* Rb2ZnF2I2 in I4/mmm: SevenNet-0 (machine-learned potential) elastic constant C44 4.65 GPa, Poisson's ratio (Hill average) 0.305
* Swarts reagent in P4/nmm: r2SCAN+rVV10 gap slope with pressure -115 meV/GPa, calculated gap slope with log volume 2.12 eV, calculated least direct gap slope with log volume 2.12 eV, hydrostatic bulk modulus 18.5 GPa
* titanium(IV) oxide-B, uniaxially strained by +1% along [001]: rigid-ion Morse (force field) (remark: doubtful: it relaxed to a cell whose proportions differ from the given one's by over 8%) volume 12 Å³/atom [experiment: unstrained TiO2 (P42/mnm): volume 10.41 Å³/atom (diffraction)]
* FeRuTe4 in P2/m: DFT-r2SCAN mean longitudinal polar phonon 31 meV
* Pb4HfSn2TeO13 in P21: DFT-HSE06 calculated least direct gap 2.58 eV
* Fe4Be21B3 in R-3m: DFT-r2SCAN (remark: the magnetic order is undecided) magnetic moment 0.1 μB/atom
* RaMnP2O7 in P-1: r2SCAN+U magnetic moment 0.0 μB/atom
* VFeB4 in P6/mmm: DFT-r2SCAN formation energy -0.4 eV/atom